Simulation summary

When IrTe2 in P-3m1 is calculated with r2SCAN with the coupling to phonons, the electronic specific heat coefficient γ calculated with r2SCAN is 8.31 mJ/(mol K²). Experimentally, IrTe2 (C2/m) has a Sommerfeld coefficient of 1.8 mJ/(mol K²) (at low temperatures, from the heat capacity, on a polycrystal).
We ran r2SCAN with the coupling to phonons on AuSi3Sr in I4mm and found that its electronic specific heat coefficient γ calculated with r2SCAN is 4.29 mJ/(mol K²). Experiment gives it a Sommerfeld coefficient of 6 mJ/(mol K²) (BaNiSn3 type, polycrystal, specific heat).